{"compound": "K2TeSe2", "space_group": "Pmmn", "method": "r2SCAN", "magnetization M [μB per atom]": 0.00}
{"compound": "Al6 Ti1 W1", "space_group": "C2/m", "system": "+1.5% uniaxial strain along [010]", "method": "EAM (force field)", "remark": "doubtful: it relaxed to a cell whose proportions differ from the given one's by over 8%", "E_strained − E_unstrained [meV atom⁻¹]": 0.535, "longitudinal stress in uniaxial tension (+) or compression (−) [GPa]": 0.645}
{"compound": "alpha-eucryptite (LiAlSiO4)", "space_group": "R3", "method": "HSE06", "calculated E_gap [eV]": 7.03}
{"compound": "2H-tin(IV) sulfide", "system": "at 4.5 GPa", "method": "PBE+D3(BJ)", "a [Å]": 3.618, "unit-cell parameter c [Å]": 5.379, "density [g/cm^3]": 4.977, "mean NN distance [Å]": 2.557, "shortest Sn–neighbor distance in the first coordination shell [Å]": 2.557, "first-shell Sn bond distance (max.) [Å]": 2.557, "experiment": "SnS2 (P-3m1) at ambient pressure: density 4.6 g/cm³; SnS2 (trigonal, P-3m1) at ambient pressure: a = 3.64, c = 5.87 Å"}
{"compound": "Cr1 N2 Na2", "space_group": "Ibam", "method": "r2SCAN", "density [g/cm^3]": 3.17, "decomposition energy (negative if stable) [meV atom⁻¹]": 31, "crystal binding energy relative to isolated atoms [eV per atom]": 3.51}
{"compound": "Pt1 Ta2 W1", "space_group": "P4/mmm", "method": "PBEsol", "remark": "without LO-TO splitting", "maximum zone-center phonon frequency (no LO-TO splitting) [cm⁻¹]": 190}
{"compound": "Gd2S3-type Sc2O3", "space_group": "Pnma", "method": "Boltzmann equation in r²SCAN", "fractional contribution of intermode tunnelling to κph at room temperature from the phonon Boltzmann equation in r2SCAN [%]": 21, "mean phonon thermal conductivity at room temperature calculated with the r2SCAN functional [W m⁻¹ K⁻¹]": 4.08, "max/min LTC anisotropy at room temperature (DFT-r2SCAN + BTE)": 2.70, "lattice thermal conductivity along the least conductive direction at room temperature (BTE, r2SCAN) [W m⁻¹ K⁻¹]": 2.36, "average phonon linewidth-to-frequency ratio at room temperature from the Boltzmann transport equation with r2SCAN [%]": 3.5, "experiment": "Sc2O3 (Ia-3): thermal conductivity 17 W/(m K) (polycrystal, 300 K)"}
{"compound": "Co1 Ir1", "space_group": "P4/mmm", "method": "r2SCAN", "largest atom-resolved magnetic moment [μ_B]": 1.99, "saturation magnetic polarisation Js [T]": 0.00, "abs(P(EF)) [%]": 0.0, "energetic preference for ferromagnetism over the lowest-lying alternative ordering [meV per magnetic atom]": -66}
{"compound": "Al2 Bi1 O6 Y1", "space_group": "Pmc2_1", "method": "HSE06", "calculated lowest direct bandgap [eV]": 4.81}
{"compound": "Ca1 Ni1 O3", "space_group": "Pnma", "method": "r2SCAN", "density [g/cm^3]": 4.85, "crystal binding energy relative to isolated atoms [eV per atom]": 4.88}
{"compound": "φ-AgIn2", "space_group": "I4/mcm", "system": "-1% biaxial strain in the (001) plane", "method": "PBEsol", "a [Å]": 6.759, "unit-cell parameter c [Å]": 5.639, "density [g/cm^3]": 8.702, "mean NN distance [Å]": 2.885, "shortest Ag–neighbor distance in the first coordination shell [Å]": 2.820, "first-shell Ag bond distance (max.) [Å]": 2.918, "experiment": "unstrained AgIn2 (CuAl2 type, I4/mcm): a = 6.883, c = 5.615 Å"}
{"compound": "C1 Nb1 Ta1", "space_group": "P3m1", "method": "r2SCAN", "formation energy [eV per atom]": -0.68}
{"compound": "TaNbMo2", "space_group": "Fm-3m", "method": "PBEsol", "lowest zone-centre optic mode frequency (negative when imaginary) [cm⁻¹]": 192.6, "electron-phonon coupling strength λ": 0.266, "mean free path of electrons at room temperature [nm]": 16.41}
{"compound": "Cu5 P2", "space_group": "Ibam", "method": "r2SCAN", "magnetization M [μB per atom]": 0.00}
{"compound": "Ni1 O6 Sr2 Ta1", "space_group": "I4/m", "method": "r²SCAN+U", "density [g/cm^3]": 7.03, "decomposition energy (negative if stable) [meV atom⁻¹]": 27, "density of states at the Fermi energy [per eV per atom]": 0.08}
{"compound": "CoTe (cobalt monotelluride)", "space_group": "P6_3/mmc", "method": "PBEsol", "intrinsic resistivity at 300 K [μΩ·cm]": 18.3}
{"compound": "LaCrO3", "space_group": "Pnma", "method": "r2SCAN", "formation energy [eV per atom]": -3.20, "experiment": "formation enthalpy -1536 kJ/mol (298.15 K, from solid-state cell emf measured at 875-1175 K)"}
{"compound": "Cu1 F4 Mn1", "space_group": "Pc", "system": "double counting: following, kelvin: 600", "method": "PBEsol+DMFT at 600 K, paramagnetic", "energy gap from paramagnetic DMFT [eV]": 6.9, "largest screened local moment along one axis from paramagnetic DMFT [μ_B]": 4.9, "maximum DMFT instantaneous local moment √⟨m_z²⟩ [μ_B]": 4.92}
{"compound": "zircon-type hafnium orthosilicate", "method": "GLLB-SC", "remark": "doubtful", "average electron effective mass [m_e]": 2.17}
{"compound": "LiBO2", "space_group": "Cmc21", "method": "r²SCAN, of the electrons alone, at long wavelengths", "n": 1.565, "linear birefringence": 0.143}
{"compound": "Cu1 Pt3", "space_group": "P-6m2", "method": "PBEsol", "density [g/cm^3]": 18.83, "mean NN distance [Å]": 2.652, "a [Å]": 2.704, "unit-cell parameter c [Å]": 9.033, "⟨dNN⟩ (Pt site, 12-fold coordination) [Å]": 2.744}
{"compound": "Cl1 Cs1 Sr1 Te1", "space_group": "P4/nmm", "method": "r2SCAN", "magnetization M [μB per atom]": 0.00}
{"compound": "La1 Li1 S4 Si1", "space_group": "I-4", "method": "r²SCAN+rVV10", "calculated E_gap [eV]": 1.93, "experiment": "La1 Li1 S4 Si1 (Ama2): band gap 3.71 eV"}
{"compound": "HfF2", "space_group": "I4/mmm", "method": "SCAN", "density of states within about 0.2 eV of the Fermi energy [states/eV per atom]": 0.533, "average band velocity magnitude at EF [10⁵ m/s]": 3.726}